{"compound": "Co2Rh4Ir3", "space_group": "C2/m", "method": "r2SCAN", "magnitude of the spin contribution to the cobalt magnetic moment in the presence of SOC [μB]": 2.07}
{"compound": "rock-salt PrN", "space_group": "Fm-3m", "method": "HSE06", "intrinsic S at 300 K [μV/K]": -398, "intrinsic S at 600 K [μV/K]": -166, "intrinsic S at 900 K [μV/K]": -90}
{"compound": "Ni3IrZn4", "space_group": "Pmmm", "method": "r2SCAN", "D(EF) with spin-orbit interaction [per eV per atom]": 0.28, "spin-orbit-corrected cohesive energy E_coh [eV/atom]": 3.49}
{"compound": "Ga2 Se1 Te2", "space_group": "Cc", "method": "r2SCAN+SOC", "ni(600 K) [per cm³]": 1.1e+14, "ni(900 K) [per cm³]": 2.3e+16}
{"compound": "BiRhSbO6", "space_group": "P-31c", "method": "r2SCAN", "electron occupation of the 5s subshell per antimony atom": 0.7, "EF-referenced center of mass of the occupied Sb 5s partial DOS [eV]": -8.49, "electron occupation of the 5p subshell per antimony atom": 1.0, "EF-referenced center of mass of the occupied Sb 5p partial DOS [eV]": -5.59, "electron occupation of the 2p subshell per oxygen atom": 4.9, "EF-referenced center of mass of the occupied O 2p partial DOS [eV]": -3.69}
{"compound": "K3HTe", "space_group": "Pm-3m", "method": "r2SCAN+rVV10", "E above hull [meV atom⁻¹]": 0.0, "atomization energy per atom [eV/atom]": 2.41, "D_calc [g/cc]": 2.76, "E_form (SOC) [eV/atom]": -0.880}
{"compound": "MgRuSn4", "space_group": "I4/mcm", "method": "r2SCAN", "one-dimensional r.m.s. amplitude of vibration of magnesium atoms at 298 K [angstrom]": 0.101, "one-dimensional r.m.s. amplitude of vibration of ruthenium atoms at 298 K [angstrom]": 0.070, "one-dimensional r.m.s. amplitude of vibration of tin atoms at 298 K [angstrom]": 0.084}
{"compound": "Br1 I2 Nb1 O1", "space_group": "C2/m", "method": "MN12-SX", "remark": "doubtful: the run may have ended in a false, metastable or unconverged electronic or spin state", "calculated maximum bandgap in the neighbourhood of the Fermi energy [eV]": 1.405, "calculated HOMO-LUMO gap [eV]": 1.405}
{"compound": "Ca1 Cu1 F1 S1", "space_group": "P4/nmm", "system": "sulfur antisite on the fluorine site, growth conditions most conducive to defect formation", "method": "r2SCAN with HSE06 band edges", "remark": "further charges may be stable", "defect formation energy at the valence band maximum (q = 0) [eV]": 3.89, "defect formation energy at the valence band maximum (q = -1) [eV]": 4.03}
{"compound": "I4 Na1 Y1", "space_group": "P2/m", "method": "HSE06", "calculated bandgap [eV]": 3.24}
{"compound": "Cu1 Fe1 Rh2", "space_group": "Fm-3m", "method": "r2SCAN", "d(log moment)/d(log volume)": 0.68, "K [GPa]": 211}
{"compound": "B7 Mn1 Tb3", "space_group": "Cmcm", "method": "r2SCAN", "bulk modulus [GPa]": 163}
{"compound": "rhombohedral CaPdF6(01-12)/rhombohedral CaPtF6(01-12) heterointerface", "method": "r2SCAN+rVV10 with HSE06 band edges", "barrier height for holes going from the film to the substrate [eV]": -1.16, "barrier height for electrons going from the substrate to the film [eV]": -1.37}
{"compound": "hcp Re", "space_group": "P6_3/mmc", "expt.": "shear modulus = 178.6 GPa, Young's modulus = 469 GPa (hcp, 293 K), Poisson's ratio = 0.3, C11 = 644.5 GPa (hexagonal, single crystal, 293 K, ultrasonic), C12 = 270 GPa (single crystal, 298 K), C13 = 206 GPa (single crystal, 298 K, adiabatic)", "method": "rev-vdW-DF2", "orientation-averaged shear modulus G [GPa]": 179, "polycrystalline Young's modulus E [GPa]": 464, "aggregate Poisson's ratio": 0.295, "C11 [GPa]": 629, "C12 [GPa]": 276, "C13 [GPa]": 225}
{"compound": "As2 Ba1 Cr1 Ni1", "space_group": "I-4m2", "method": "SevenNet-0 (machine-learned potential)", "remark": "doubtful: it relaxed to a cell whose proportions differ from the given one's by over 8%", "C44 [GPa]": 23.88, "VRH Poisson's ratio": 0.346, "vL (polycrystal) [km s⁻¹]": 3.768, "transverse wave speed cT in a polycrystalline solid [km s⁻¹]": 1.828, "Debye temperature ΘD from the average sound velocity [K]": 221.2}
{"compound": "As1 Br2 Ca3 F1", "space_group": "P4/mmm", "method": "SevenNet-0 (machine-learned potential)", "bulk modulus [GPa]": 38}
{"compound": "Cs2 F1 H5 Si1", "space_group": "I4mm", "method": "r2SCAN", "mean net atomic charge of Cs from Bader analysis [e]": 0.85, "mean net atomic charge of Si from Bader analysis [e]": 2.90, "mean net atomic charge of H from Bader analysis [e]": -0.74, "mean net atomic charge of F from Bader analysis [e]": -0.91}
{"compound": "Cu1 Nb1 O3", "space_group": "C2/m", "method": "r2SCAN shifted to the HSE06 gap", "n (E ∥ b, λ = 589 nm)": 2.46, "index of refraction at 589 nm along a principal axis tilted 40° from a": 2.56, "refractive index at 589 nm at 39° to the c axis": 2.76}
{"compound": "Co1 Mn1 Ru1 Zn1", "space_group": "F-43m", "method": "r2SCAN", "bare conduction-electron plasma energy Ep [eV]": 2.37, "position of the lowest plasmon resonance [eV]": 15.13, "plasmonic FOM (−Re ε/Im ε) at 633 nm": 0.01, "solar absorptance of an opaque sample [%]": 39, "daylight transmission at 10 nm thickness [%]": 16, "average imaginary part of the interband relative permittivity (800–2500 nm)": 48}
{"compound": "Ba3Pb2(BO3)3Cl", "space_group": "C2221", "method": "r2SCAN", "remark": "signs depend on the cell's orientation", "linear EO (Pockels) coefficient r52 [pm/V]": -0.96, "linear EO (Pockels) coefficient r41 [pm/V]": 0.46, "linear EO (Pockels) coefficient r63 [pm/V]": -0.20}
{"compound": "B1 Cu1 O2", "space_group": "I-42d", "system": "chlorine on the oxygen site", "method": "HSE06", "remark": "further charges may be stable", "transition level (−/+) above Ev [eV]": 2.72, "transition level (−/+) below Ec [eV]": 0.18}
{"compound": "phase III KNO3", "method": "HSE06", "calculated smallest valence-to-conduction band separation at the same k-point [eV]": 5.12, "calculated band gap with SOC [eV]": 5.12}
{"compound": "Cl1 Cs5 F4", "space_group": "C2/m", "method": "r2SCAN", "heat of formation [eV/atom]": -2.71}
{"compound": "Ag1 Br6 K2 Ni1", "space_group": "I4/m", "method": "r2SCAN+U+rVV10", "electron occupation of the 3p subshell per potassium atom": 6.0, "EF-referenced center of mass of the occupied K 3p partial DOS [eV]": -12.59, "electron occupation of the 4d subshell per silver atom": 9.7, "EF-referenced center of mass of the occupied Ag 4d partial DOS [eV]": -3.53, "electron occupation of the 3d subshell per nickel atom": 8.4, "EF-referenced center of mass of the occupied Ni 3d partial DOS [eV]": -3.81}
{"compound": "C21H14BrClN2", "space_group": "P-1", "system": "selenium on the chlorine site, chemical potentials set by the host's decomposition products", "method": "r2SCAN+rVV10 with HSE06 band edges", "formation energy with the Fermi level at midgap [eV]": 0.09}
{"compound": "C7H10F6O3", "space_group": "P2_1", "method": "r2SCAN+rVV10", "electron occupation of the 2p subshell per fluorine atom": 5.3, "occupied F 2p band centre relative to the VBM [eV]": -5.05}
{"compound": "layered LiCoO2", "method": "MS2", "C33 [GPa]": 241, "C44 [GPa]": 68.0, "C66 [GPa]": 143}
{"compound": "Sb3 Se2 Te2", "space_group": "C2/m", "method": "r2SCAN+rVV10", "DOS at EF [per eV per atom]": 0.39}
{"compound": "Br2 Cl1 O1 Ta1", "space_group": "C2/m", "method": "HSE06", "calculated smallest valence-to-conduction band separation at the same k-point [eV]": 3.47, "calculated band gap with SOC [eV]": 3.32, "calculated minimum vertical band gap in the presence of SOC [eV]": 3.32}
{"compound": "monoclinic ZrO2", "space_group": "P2_1/c", "system": "carbon on the oxygen site paired with nitrogen on the oxygen site", "method": "HSE06", "remark": "a level of C_O–N_O may be missing; shallow levels aren't counted", "q_min (most negative stable charge) [e]": -3}
{"compound": "Ga7P2N2Sb3", "space_group": "R3m", "method": "N12", "average DOS within approximately ±0.4 eV of the Fermi level [states/eV per atom]": 0.124}
{"compound": "Mn3As", "space_group": "P6322", "method": "PBEsol", "remark": "not the ground state", "average DOS within approximately ±0.2 eV of the Fermi level [states/eV per atom]": 0.978, "electron spin polarization in an energy window around EF [%]": 28.39, "largest local magnetic moment (spin contribution) [μB]": 1.877}